Calculated properties

- C₁₄H₈S₂ (P2₁/c, no. 14), using the C₁₄H₈Se₂ cell parameters: HSE06+D3(BJ) (remark: doubtful) electron effective mass 2.37 mₑ
- BaLa₅Cr₅TiO₁₈ (P3, no. 143): r2SCAN+U shifted to the HSE06 gap refractive index for 589 nm light polarised normal to the c axis 2.28, refractive index along the c axis at 589 nm 2.25
- KAg₃Se₂ (Fd-3m, no. 227): r²SCAN formation enthalpy -0.49 eV/atom
- CrSnIrO₆ (P4₂nm, no. 102), 300 K: r2SCAN+U frequency below which phonons contribute 50% of κL 79 1/cm, frequency below which phonons contribute 90% of κL 159 1/cm
- CrCl₂ (Pnnm, no. 58): r²SCAN cell length a 6.031 angstrom, unit-cell edge length b 6.687 angstrom [experimental value: a = 5.974, b = 6.624, c = 3.488 Å (diffraction, on the paper's own axes)]
- monoclinic ZnSiO₃ pyroxene, holes: r2SCAN with spin–orbit coupling peak τ-scaled power factor σS²/τ at 300 K 11 ×10¹⁰ W/(m K² s), peak τ-scaled power factor σS²/τ at 600 K 16 ×10¹⁰ W/(m K² s), peak τ-scaled power factor σS²/τ at 900 K 17 ×10¹⁰ W/(m K² s)
- C₇H₁₃CoN₆ (P2₁/m, no. 11): r2SCAN with spin–orbit coupling r²SCAN bandgap including SOC 3.96 eV
- Y₃CuSnS₇ (P6₃, no. 173): r²SCAN calculated lowest direct bandgap 1.843 eV